First-principles data

Compound; Space group; Case; Method; Remark; Result; experimental value
monoclinic ordered W0.6Mo0.4SSe; Cm, monoclinic; 2D form, 2 layers; r2SCAN+D3(BJ); -; energy of cleavage 0.5 J m-2; -
orthorhombic O6ScY3; Cmc21, orthorhombic; Mg-for-Sc substitution; r2SCAN with HSE06 band edges; -; "zero-phonon line energy E_ZPL for capture of an electron by the defect with charge 0 4.40 eV; reorganisation energy λ for electron capture by a centre of charge 0 1.26 eV; ⟨ħω⟩ (e⁻ capture, initial q = 0) 57 meV; lower-bound estimate of the Huang–Rhys parameter S for electron trapping in charge state 0 22.1; classical ΔEb for nonradiative electron capture at charge 0 1.95 eV; peak photon energy emitted if electron capture by the 0 charge state is radiative 3.14 eV"; -
rhombohedral Ni5O24P6V; R3, rhombohedral; -; r2SCAN+U; -; "logarithmic derivative of the magnetic moment with respect to volume 0.48; B 111 GPa"; -
hexagonal BiPd6Sb2; P-62m, hexagonal; -; r2SCAN; -; "shortest Pd–Sb distance 2.63 angstrom; shortest Pd–Bi distance 2.83 angstrom"; -
monoclinic Ag2B2HfO6; C2/m, monoclinic; -; r2SCAN; -; heat of formation -2.2 eV atom⁻¹; -
tetragonal Br4CrK2; P4/mmm, tetragonal; -; r2SCAN+U+rVV10; -; "modulus of the chromium nuclear quadrupole coupling e²Qq/h 5.91 MHz; highest NQR transition frequency for Cr 2.95 MHz; main component Vzz of the EFG tensor at Br 16.8 ×10²¹ V/m²; Br quadrupolar asymmetry parameter ηQ 0.32; modulus of the bromine nuclear quadrupole coupling e²Qq/h 125 MHz; highest NQR transition frequency for Br 63.7 MHz"; -
tetragonal AlBa2In4Zn3; P-4m2, tetragonal; -; r2SCAN; -; calculated band-gap energy 0.0 eV; -
triclinic GaOPS3; P1, triclinic; -1.2% uniaxial strain along [001]; SevenNet-0 (machine-learned potential); -; volume 21 Å³/atom; -
cubic Al12V; Im-3, cubic; -; r2SCAN; -; "shear modulus μ 52.4 GPa; E-modulus 132 GPa; Poisson ratio 0.26; density 2.92 g/cm3; B 90.2 GPa; universal anisotropy 0.00"; -
tetragonal Ba2Ga4Pt3Rh; P-4m2, tetragonal; -; r2SCAN; -; density of states at the Fermi level with spin-orbit coupling 0.38 per eV per atom; -
Y6UO12; R-3; at 600 K; r2SCAN; -; "a-axis lattice thermal conductivity of a single 100 nm grain 2.1 W m⁻¹ K⁻¹; lattice thermal conductivity along the b axis within a single 100 nm grain 2.1 W m⁻¹ K⁻¹; intragrain lattice thermal conductivity along c for a grain size of 100 nm 2.4 W m⁻¹ K⁻¹"; -
GdNiP; P63/mmc; (0001) surface, ending in half a plane of Gd over NiP, pattern: 1 of 2 that end so; r2SCAN; -; outward displacement of the outermost Gd atoms relative to the slab centre -0.32 angstrom; -
hexagonal CuLaPt4; P-6m2, hexagonal; -; r2SCAN; metallic, and in good metals electrons carry most of the heat; "B/G ratio 3.00; vl 4.15 km/s; shear wave velocity 1.99 km/s; mean sound speed 2.24 km/s; Debye temperature θD 254 K; minimum lattice thermal conductivity 0.66 W m⁻¹ K⁻¹"; -
orthorhombic Ge4Ni4Y3; Immm, orthorhombic; -; r2SCAN+rVV10; -; heat of formation -0.8 eV atom⁻¹; -
La3In2Ga; P-3m1; -; mBEEF; -; DOS near EF (about ±0.2 eV) 0.533 states/eV per atom; -
orthorhombic MnRuV6; Amm2, orthorhombic; -; r2SCAN; -; "shear modulus μ 67.6 GPa; E-modulus 177 GPa; Poisson ratio 0.31; density 7.44 g/cm3; B 157 GPa"; -
tetragonal CaIr4Sn6; I-42m, tetragonal; 119Sn Mössbauer parameters; r2SCAN; -; average Mössbauer isomer shift (IS) referenced to CaSnO3 or SnO2 1.75 mm/s; -
tetragonal Al4Au3La2Ti; P-4m2, tetragonal; -; r2SCAN; -; absolute value of the spin moment μS at the Ti site (SOC included) 0.85 μ_B; -
RbBaUO4; I4mm; -; HSE06; -; calculated smallest direct gap 3.68 eV; -
PaPt2Zn; R-3m; -; r2SCAN; -; "6d orbital population per Pa atom (occupied states) 3.3; mean energy of the filled protactinium 6d states measured from the Fermi level -3.41 eV; 5f orbital population per Pa atom (occupied states) 1.7; mean energy of the filled protactinium 5f states measured from the Fermi level -1.67 eV; 5d orbital population per Pt atom (occupied states) 8.9; mean energy of the filled platinum 5d states measured from the Fermi level -3.89 eV"; -
Cs2PbCd2S4; C2/m; -; r2SCAN+SOC; -; "valence-band spin-splitting energy 0.00 meV; valence-band spin-splitting strength αv 0.00 eV Å; SOC-induced conduction-band spin splitting 0.00 meV; conduction band spin splitting parameter αc 0.00 eV Å"; -
rhombohedral BiO3Sr; R3, rhombohedral; n-type conduction; r2SCAN+SOC; -; "Seebeck coefficient α for a doping density of 1e+18/cm³ at 900 K -796 μV K⁻¹; Seebeck coefficient α for a doping density of 1e+19/cm³ at 900 K -598 μV K⁻¹; Seebeck coefficient α for a doping density of 1e+20/cm³ at 900 K -399 μV K⁻¹; Seebeck coefficient α for a doping density of 1e+21/cm³ at 900 K -196 μV K⁻¹"; -
Ni5In; P-62m; -; r2SCAN; doubtful; volume 12 Å³/atom; -
monoclinic GeK4P4S12; C2/c, monoclinic; -; r2SCAN+rVV10; -; volume 25 Å³/atom; volume = 25.91 Å³/atom (293 K, diffraction)